HSE06 gives Ba2SnPbO6 in C2/m (-2% uniaxial strain along [100]) a lattice constant a of 10.06 Å, a lattice constant b of 5.952 Å, a lattice constant c of 5.941 Å, a density of 7.914 g/cm³, a mean distance to the nearest neighbour of 2.195 Å and a shortest distance from Ba to its first shell of neighbours of 2.717 Å.
HSE06 gives La₆Mn₂InGaS₁₄ in P3 (in the ferromagnetic phase) a lattice constant a of 10.21 Å, a lattice constant c of 6.256 Å, a density of 4.636 g/cm³ and a mean distance to the nearest neighbour of 2.553 Å.
When Ba3SrTa2O9 (P-3m1) is measured, a = 5.95, c = 7.47 Å (powder). r²SCAN gives Ba₃SrTa₂O₉ in P3̄m1 a lattice constant a of 5.968 Å, a density of 7.136 g/cm³, a mean distance to the nearest neighbour of 2.185 Å and a mean distance from Ta to its 6 nearest neighbours of 2.016 Å.
r²SCAN gives AlB₂N₃ in I4̄m2 (under biaxial strain of -0.5% in the (001) plane) a lattice constant a of 2.699 Å, a lattice constant c of 11.92 Å, a density of 3.465 g/cm³, a mean distance to the nearest neighbour of 1.644 Å, a shortest distance from B to its first shell of neighbours of 1.608 Å and a longest distance from B to its first shell of neighbours of 1.615 Å.